[DFT (LDA)] Al1 Cu1 S2 in P6₃/mmc, no. 194: static k value = 9.9 [lab value: Al1 Cu1 S2 (I-42d): static permittivity = 7]
[DFT-r2SCAN] Ge1 O2 in Pna2₁, no. 33, +1% uniaxial strain along [100], other dimensions held: static k value = 5.1 [lab value: unstrained Ge1 O2 (P42/mnm): static permittivity = 14.5 (single crystal, in the basal plane, infrared reflectance)]
[r²SCAN+D3] wulfenite (PbMoO₄) in I4₁/a, no. 88 (remark: D3 may have made this false): static k value = 25.2 [lab value: static permittivity = 40.6 (along c, 297.5 K)]
[DFT-r2SCAN] H7 Na3 Os1 in P4₂/mnm, no. 136: static k value = 8.6
[DFT-r2SCAN] O11 Sr4 Zr4 in P1, no. 1: static k value = 47.2
[DFT-r2SCAN] Ba2 Lu1 O6 P1 in Fm3̄m, no. 225, -0.8% biaxial strain in the (001) plane: static k value = 19.6
[DFT-r2SCAN] Ruddlesden–Popper Ba₃Zr₂O₇: static k value = 38.1
[DFT-PBEsol] HP3-SiS₂, +1.12% shear strain between [110] and [001]: static k value = 7.9
[DFT-r2SCAN] SrBiSbSnO6 in R3: static k value = 11.1
[N12] In3 N6 Sc2 Y1 in P3m1, no. 156: static k value = 50.1
[DFT-HSE06] K1 La2 Nb1 O6 in P2₁/c, no. 14: static k value = 38.4
[r²SCAN+D3(BJ)-ATM] Cs2 H6 Ir1 Rb1 in Fm3̄m, no. 225: static k value = 7.8
[DFT-r2SCAN] Al4 O7 Sr1 in C2/c, no. 15: static k value = 7.2
[r²SCAN and r²SCAN+rVV10] Cu1 Ga5 Te8 in C2, no. 5: static k value = 13.1
[DFT-r2SCAN] Al2 Ga4 O9 in P3̄c1, no. 165: static k value = 12.7
[DFT-PBEsol] CaC2 in P-1, started as P-1 (form 1): static k value = 9.8
[DFT-r2SCAN] ordered Cs₀.₅Rb₀.₅Br in R3̄m, no. 166: static k value = 5.0
[r²SCAN and r²SCAN+rVV10] tetragonal BiOCl: static k value = 41.2
[r²SCAN+U+rVV10, with HSE06's ε∞] Li7 O16 W5 in P1, no. 1: static k value = 20.8
[DFT-PBEsol] Cl2 H2 O2 Pb1 Sr1 in Cm, no. 8: static k value = 14.0
[r²SCAN and r²SCAN+rVV10] Ge1 Se4 Sr2 in P2₁, no. 4: static k value = 11.3
[DFT (LDA)] Ca1 Mg1 O2 in R3̄m, no. 166, -2.4% biaxial strain in the (0001) plane: static k value = 11.8
[DFT-r2SCAN] In1 S2 Sc1 in R3̄m, no. 166: static k value = 69.3
[DFT-r2SCAN] IrTaO4 in I41md: static k value = 23.1